| Formula | Symmetry | Theory | Result | measured |
|---|---|---|---|---|
| MgZnTh2N4 | Pmma | r²SCAN | theoretical minimum direct band gap 0.65 eV | - |
| KSi2N3 | No. 14 | HSE | theoretical minimum direct band gap 4.50 eV; crystallographic density Dx 3.21 g/cm^3; decomposition energy ΔEd (compound minus competing phases) 137 meV atom⁻¹ | - |
| LaHSe | No. 194 | HSE | theoretical minimum direct band gap 2.93 eV | - |
| Sr2GeSe4 | Ama2 | HSE | theoretical minimum direct band gap 2.71 eV | band gap 2.0 eV (optical) |
| lithium hexathiohypodiphosphate (Li4P2S6) | No. 162 | r²SCAN | theoretical minimum direct band gap 2.99 eV | Li4P2S6 (trigonal P321): band gap 3.74 eV (powder, diffuse reflectance spectroscopy) |
| CaMnAsH | No. 129 | HSE | theoretical minimum direct band gap 1.59 eV | - |
| Ag2Hg3S4 (silver mercury sulfide) | No. 23 | r²SCAN | theoretical minimum direct band gap 1.60 eV | - |
| Tl2CaTa2O7 (thallium calcium tantalum oxide) | No. 12 | HSE | theoretical minimum direct band gap 3.54 eV | - |
| CsHBr2 | No. 140 | HSE | theoretical minimum direct band gap 5.82 eV | - |
| Ba3BN3 | No. 123 | HSE | theoretical minimum direct band gap 1.38 eV | - |
| NbOBr2F | No. 63 | HSE | theoretical minimum direct band gap 1.84 eV | - |
| AgGaSiTe4 | No. 82 | HSE | theoretical minimum direct band gap 2.15 eV | - |
| pyrite-type manganese ditelluride | No. 205 | HSE | theoretical minimum direct band gap 0.67 eV | - |
| lead indium niobate (Pb2InNbO6) | No. 38 | HSE | theoretical minimum direct band gap 4.02 eV; crystallographic density Dx 8.18 g/cm^3 | - |
| SOCl2·H2O | No. 4 | r2SCAN+D4 | theoretical minimum direct band gap 3.90 eV | - |
| SrLa2Ga2O7 (strontium lanthanum gallium oxide) | No. 139 | HSE | theoretical minimum direct band gap 4.97 eV | - |